First-principles data

compound & symmetry & system & experiment & theory & remark & result \\
\hline
Ce4Si3 & I-43d & - & - & r2SCAN+rVV10 & the magnetic order is undecided & largest atomic moment 0.92 μB; magnetisation 0.25 T; size of the spin polarisation at Fermi level 98 %; lead of parallel spins over the best other order 4 meV per magnetic atom \\
KYCdCl6 & P-31c & - & - & r2SCAN+rVV10 & - & mean Bader charge (K) 0.88 e; mean Bader charge (Y) 2.19 e; mean Bader charge (Cd) 1.24 e; mean Bader charge (Cl) -0.72 e \\
ε1-Cu3Ge & - & 300 K & - & r²SCAN & - & cubic forces at classical thermal displacements percent of harmonic 24; four phonon percent of heat carrying phonons scattering 14; tunnelling percent of conductivity 12 \\
MgCu2-type LuAl2 & - & - & a = 7.743 Å (X-ray diffraction) & LDA & - & lattice constant a 7.590 Å \\
KAgCdS2 & P2/c & - & - & SevenNet-l3i5 (machine-learned potential) & - & lowest optical phonon at the zone centre (negative if imaginary) 36.90 cm⁻¹ \\
Sr2OIF & Cmme & - & - & r2SCAN+rVV10 & - & energy above hull 13 meV/atom; cohesive energy 4.92 eV/atom; density 4.62 g/cm³; formation energy with spin-orbit coupling -3.104 eV/atom \\
Sr3SSe2 & P-3m1 & (11-20) surface, 8.7 Å film & - & HISS & - & calculated band gap 3.17 eV \\
Mg3Ga2Se6 & R3 & 600 K & - & r2SCAN+rVV10 & - & frequency below which heat is carried (50%) 31 cm-1; frequency below which heat is carried (90%) 88 cm-1 \\
PdPtCuSn & I-4m2 & - & - & r²SCAN & - & absorption of a small sphere in water (400 to 700 nm) 20 μm²/μm³; absorption of a small sphere in water (700 to 1350 nm) 6.4 μm²/μm³ \\
diamond cubic Si & Fd-3m & Sn on Si's site next to interstitial Cu & - & HSE & - & transition level above valence band (+1/0) 1.06 eV; transition level below conduction band (+1/0) 0.09 eV \\
Mg2InBi & P2_1/m & - & - & r2SCAN+rVV10 & - & volume 25.3 Å³/atom \\
C16H17F3N2O2 & P-1 & - & - & r2SCAN with spin–orbit coupling & - & valence spin splitting 0.00 meV; valence spin splitting coefficient α 0.00 eV Å; conduction spin splitting 0.00 meV; conduction spin splitting coefficient α 0.00 eV Å \\
Sr2PdAg3 & Pmm2 & - & - & r²SCAN & - & permittivity at 633 nm (ε1) -4.3; permittivity at 633 nm (ε2) 13 \\
ordered Sr0.5Ca1.5Ge0.5Si0.5 & Pmn2_1 & - & - & HSE & - & calculated least direct gap 0.82 eV; calculated band gap with spin-orbit coupling 0.81 eV; density 2.91 g/cm³; energy above competing phases 6 meV/atom \\
Cs5AgI4 & I4/mmm & - & - & DSH & - & calculated smallest direct gap 2.925 eV \\
ordered Ba0.75Ca0.25Te & P2/c & - & - & r2SCAN+rVV10 & - & volume 40.4 Å³/atom \\
cubic KCl(100)/cubic RbF(100) interface & - & - & - & r2SCAN+rVV10 & - & work of separation 0.193 J/m²; shortest distance across 2.92 Å; interface dipole 0.506 eV \\
amorphous B50Y32Al18 oxynitride with 20% N & - & - & - & r²SCAN & a learned potential made the glass & static dielectric constant 11.0 \\
ZrTi2Ni3As & P1 & spin-unpolarized & - & r²SCAN & - & formation energy -0.58 eV/atom \\
tetragonal CeNbO4 & - & - & - & r2SCAN+U & - & mean electron effective mass 6.40 m_e \\
LaFe2SiC & Cmcm & - & - & r²SCAN & - & field gradient Vzz (La) -8.42 ×10²¹ V/m²; field gradient's asymmetry (La) 0.65; quadrupole coupling size (La) 42.0 MHz; highest NQR line (La) 8.58 MHz; field gradient Vzz (Fe) -4.17 ×10²¹ V/m²; field gradient's asymmetry (Fe) 0.98 \\
NaSi5N7 & P6_3mc & - & - & r²SCAN & - & shear modulus 152 GPa; Young's modulus 374 GPa \\
K2NaTiOF5 & I4mm & - & - & r2SCAN+D3(BJ) & - & volume 14.1 Å³/atom \\
GaZr4N4 & P4mm & neutral Ga vacancy & - & r²SCAN & - & change of the net moment by a vacancy 0.00 μB \\
PtAl2V2Te7 & R3m & - & - & r2SCAN+D4 & - & volume 27.9 Å³/atom \\
LuCu6O8Br & Fm-3m & - & - & r²SCAN & - & permittivity at 633 nm (ε1) 3.8; permittivity at 633 nm (ε2) 6.9 \\
Rb2K6Hg3O & C2/m & - & - & r²SCAN & - & quadrupole coupling size (O) 0.086 MHz; highest NQR line (O) 0.024 MHz \\
K2SrZn2S4(010) & C2/m & 8.0 Å slab & - & HSE & - & surface ionization energy 4.85 eV \\
Zr4Ru3Pd & Pmmm & - & - & r²SCAN & - & formation energy -0.66 eV/atom \\
Sr2GeSi2 & C2/m & - & - & r²SCAN & - & nearest neighbours (Si–Si) 2.32 Å; nearest neighbours (Ge–Si) 2.46 Å; nearest neighbours (Sr–Si) 3.13 Å \\
MgSc2Se4 spinel & - & Se_i defect & - & r2SCAN with HSE06 band edges & - & unpaired electrons (charge +2) 0.00; unpaired electrons (charge +1) 1; unpaired electrons (charge 0) 0.00 \\
K3Br2Cl & P-3m1 & - & - & r2SCAN+rVV10 & - & quadrupole coupling size (Cl) 1.31 MHz; highest NQR line (Cl) 0.657 MHz \\